First-principles data

Task: estimate the r²SCAN result for TaFeRuAl (F-43m).
Answer: low-frequency dielectric constant 50

Q: What does r²SCAN give for IrGaAl4 (I4_1/amd)?
A: The 400–700 nm absorption cross section per volume of a sphere in water in the small-particle limit is 17 μm²/μm³ and the 700–1350 nm absorption cross section per volume of a sphere in water in the small-particle limit is 6.1 μm²/μm³.

Task: estimate the GGA-PBEsol result for LaCoSi (P4/nmm).
Answer: atomic volume 19 Å3/atom

Q: What does r²SCAN give for a (110)-oriented surface of NiRuP6 (C2/m) (nonmagnetic calculation)?
A: The surface energy is 1.3 J/m2.

Experiment gives YbGa (P4/mmm) a volume of 22.97 Å³/atom (diffraction).
Task: estimate the r²SCAN result for YbGa (Pm-3m).
Answer: atomic volume 22 Å3/atom

Task: estimate the r2SCAN+rVV10 with HSE06 band edges result for a PtTeS/MoS2 heterobilayer (remark: this method failed a lab check: barrier for holes).
Answer: VBM of MoS2 relative to PtTeS 0.224 eV

Task: estimate the r²SCAN result for MgRuIrSi (F-43m).
Answer: K0 228 GPa

Q: What does HSE12 give for VFeF6 (R-3) (biaxial ε∥ = +1%, (0001) plane)?
A: The max. atomic spin moment ms is 4.326 Bohr magnetons, the E_strain is 0.273 meV per atom and the average in-plane normal stress (+ tensile, − compressive) is 0.364 GPa.

Task: estimate the r2SCAN with HSE06 band edges result for the point defect Mn_Zn in ZnInAlO4 (Cmcm) (remark: further charges may be stable).
Answer: E(+2/+1) - E_VBM 0.50 eV, E_CBM - E(+2/+1) 2.83 eV, E(+1/0) - E_VBM 1.50 eV and donor ionization energy (+1/0) 1.83 eV

Q: What does HSE06+D3 give for ZrCl2 (P6_3/mmc)?
A: The total magnetic moment per atom is 0.0 Bohr magnetons per atom.

Q: What does r²SCAN give for Zr4Ga2Al9Si (Pmmm)?
A: The ωp is 4.19 eV, the rms electron group velocity at EF is 6.54 ×10⁵ m/s, the figure of merit ρ0λ is 20.7 ×10⁻¹⁶ Ω m², the lowest free-carrier plasma energy is 2.77 eV, the largest intraband plasma frequency is 4.77 eV and the product of bulk resistivity and mean free path (ρ0λ) along the optimal axis is 16.3 ×10⁻¹⁶ Ω m².

Task: estimate the r²SCAN result for Ti2V4Al3 (C2/m).
Answer: ΔEf -0.2 eV atom⁻¹

Task: estimate the r2SCAN+U result for CuMgCoF6 (C2/c) (at 300 kelvin).
Answer: size of cubic forces relative to harmonic forces in per cent for classical thermal motion 20, Γ_4ph as a percentage of Γ_total for heat-carrying phonons 8 and percent of lattice heat conduction due to interband phonon tunneling 20

Q: What does GGA-PBEsol give for Sr2Nb2O7 (Cmc2_1) (biaxial ε∥ = -1.5%, (001) plane)?
A: The E_strain is 4.099 meV per atom and the average in-plane normal stress (+ tensile, − compressive) is -2.868 GPa.

Task: estimate the r2SCAN+rVV10 result for Rb2CaBe2Se4 (C2/m).
Answer: energy separation between the two highest valence bands 0.29 eV

Task: estimate the r²SCAN result for Pt(001) contact on GaN(0001) with N replaced by S at the interface (1.42×10¹⁴/cm²) (remark: the cell has a built-in field; a lone dopant may differ; an idealized interface; this method failed its lab check on Si and Ge).
Answer: barrier height for electrons (ΦB,n) 1.37 eV and φB,p 0.98 eV